Simulation summary

Ca$_{6}$As$_{2}$PI$_{3}$ in C2/m | DFT (LDA) | reciprocal of the direction-averaged inverse hole effective mass 0.569 m0
LaOsIrSi$_{2}$ (lanthanum osmium iridium silicide) in I-4m2 | DFT-PBE | ρ 10.70 g/cc | E$_{compound}$ − E$_{competing}$ phases -23 meV atom⁻¹ | atomisation energy per atom 6.70 eV atom⁻¹ | D(E$_{F}$) 0.47 per eV per atom
Cs$_{2}$Na$_{2}$IrO$_{4}$ (cesium sodium iridium oxide) in C2/m | DFT-r2SCAN | maximum atomic magnetic moment μ$_{max}$ 1.19 Bohr magnetons | magnetisation μ$_{0M}$ 0.00 T | lowest energy among non-FM spin configurations, referenced to FM -10 meV per magnetic atom
TiCu intermetallic in Pmma | DFT-PBE | density of electronic states g(E) within roughly 0.2 eV on either side of the Fermi level 1.162 states/eV per atom | average v$_{F}$ 2.650 10⁵ m/s | largest on-site spin moment 0.000 Bohr magnetons
AgGaSiS4 in I-4 | HSEsol | calculated smallest direct band-gap energy E$_{g}$,dir 3.87 eV | ρ 3.80 g/cc | E$_{compound}$ − E$_{competing}$ phases 10 meV atom⁻¹
BePdF6 in P-1 | r2SCAN+rVV10 | bulk modulus K 32 GPa
zinc-blende BAs, +1.5% biaxial strain in the (001) plane | DFT-PBEsol | lowest q = 0 optical phonon frequency ν$_{opt}$ (minus sign if imaginary) 678.6 cm-1 | κ$_{l}$,avg (300 K) 1129 W/(m·K) | basal-plane (⊥ c) lattice thermal conductivity at T = 300 K 1136 W/(m·K) | lattice thermal conductivity κ$_{L}$ along c at 300 K 1114 W/(m·K) | average lattice thermal conductivity of the isotopically pure crystal at 300 K 1288 W/(m·K) [measured: unstrained BAs (F-43m): thermal conductivity = 1320 W/(m K) (295 K), thermal conductivity = 1200 W/(m K) (300 K); unstrained BAs (zincblende, F-43m): thermal conductivity = 1260 W/(m K) (single crystal, 298 K, isotopically pure 10B, highest of many spots, time-domain thermoreflectance)]
LuMgPb intermetallic in I4/mmm | r2SCAN+rVV10 | E$_{form}$ -0.45 eV atom⁻¹